Calculated properties

Within r2SCAN, monoclinic Sr7Mn4O12 in P21/c is found to have a Neel temperature of 280 K, a mean field temperature of 767 K, a Curie Weiss temperature of -760 K, a magnon bandwidth of 98 meV, a fastest magnon speed of 29 km/s and a slowest magnon speed of 9.0 km/s.
beta-vanadyl sulfate was studied in r²SCAN+U, where its Neel temperature equals 6.1 K, its mean field temperature equals 13 K, its Curie Weiss temperature equals -6.9 K, its magnon bandwidth equals 8.2 meV, its fastest magnon speed equals 2.0 km/s and its slowest magnon speed equals 1.0 km/s. Measurements on VO(SO4) (Pnma) find a Néel temperature of 25 K (β).
Within r2SCAN, BeMnSe2 in I-42d is found to have a Neel temperature of 222 K, a mean field temperature of 353 K, a Curie Weiss temperature of -371 K, a magnon bandwidth of 39 meV, a fastest magnon speed of 16 km/s and a slowest magnon speed of 11 km/s.
monoclinic C2H6CoO6 in P21/c was studied in r²SCAN+U+rVV10, where its Neel temperature equals 8.3 K, its mean field temperature equals 17 K, its Curie Weiss temperature equals -8.3 K, its magnon bandwidth equals 3.1 meV, its fastest magnon speed equals 0.38 km/s and its slowest magnon speed equals 0.11 km/s.
monoclinic NiScF5 in C2/c was studied in r²SCAN+U, where its Neel temperature equals 4.7 K, its mean field temperature equals 17 K, its Curie Weiss temperature equals -19 K, its magnon bandwidth equals 4.7 meV, its fastest magnon speed equals 2.5 km/s and its slowest magnon speed equals 0.08 km/s.
Within r²SCAN+U, LiNiO2 in P21/c is found to have a Neel temperature of 20 K, a mean field temperature of 28 K, a Curie Weiss temperature of 1.6 K, a magnon bandwidth of 24 meV and a fastest magnon speed of 5.4 km/s. Experimentally, LiNiO2 (R-3m) has a Curie-Weiss temperature of 29 K (with a little nickel in lithium's place, from the magnetic susceptibility, on a powder).
rhombohedral MgFe2PdO6 in R3 was studied in r²SCAN+U, where its Neel temperature equals 90 K, its mean field temperature equals 113 K, its Curie Weiss temperature equals -41 K, its magnon bandwidth equals 15 meV, its fastest magnon speed equals 4.8 km/s and its slowest magnon speed equals 3.5 km/s.
K2FeP2S6 in P21/c was studied in r2SCAN, where its Neel temperature equals 11 K, its mean field temperature equals 27 K, its Curie Weiss temperature equals -29 K, its magnon bandwidth equals 3.6 meV, its fastest magnon speed equals 3.1 km/s and its slowest magnon speed equals 0.61 km/s.
Pt2NiGe in P4/mmm was studied in r2SCAN, where its Neel temperature equals 267 K, its mean field temperature equals 319 K and its magnon bandwidth equals 487 meV.
rhombohedral MnPS3 (manganese phosphorus trisulfide) in R-3 was studied in r2SCAN, where its Neel temperature equals 120 K, its mean field temperature equals 212 K, its Curie Weiss temperature equals -249 K, its magnon bandwidth equals 22 meV, its fastest magnon speed equals 12 km/s and its slowest magnon speed equals 1.8 km/s. As measured, MnPS3 (C2/m) has a Curie-Weiss temperature of -217 K and a highest magnon energy of 11.55 meV (at 1.8 K, by inelastic neutron scattering, on a single crystal). As measured, MnPS3 (monoclinic, C2/m) has a Néel temperature of 78.6 K.